{"compound": "SnGeS2", "space_group": "R3m", "method": "r²SCAN", "average volume per atom [Å3/atom]": 28}
{"compound": "GaO", "space_group": "Imm2", "method": "r²SCAN", "average volume per atom [Å3/atom]": 15}
{"compound": "K3 O4 Sr2 Tl1", "space_group": "Cm", "method": "r2SCAN+D3(BJ)", "average volume per atom [Å3/atom]": 21}
{"compound": "Be2C", "space_group": "Fm-3m", "method": "PET-OMATPES (a learned potential that was trained on r2SCAN), at its own relaxed structure and not DFT's", "average volume per atom [Å3/atom]": 7, "experiment": "volume = 6.77 Å³/atom (diffraction)"}
{"compound": "Ga1 Sc2 Sn3", "space_group": "Amm2", "method": "r²SCAN", "average volume per atom [Å3/atom]": 22}
{"compound": "As1 I6 K1 Mg1", "space_group": "P312", "method": "r2SCAN+rVV10", "average volume per atom [Å3/atom]": 40}
{"compound": "Ag3 Br8 Cu1", "space_group": "R-3m", "system": "at 2 GPa", "method": "r²SCAN", "average volume per atom [Å3/atom]": 24}
{"compound": "H1 Se2 Ta1", "space_group": "R3m", "method": "r2SCAN+D3(BJ)", "average volume per atom [Å3/atom]": 17}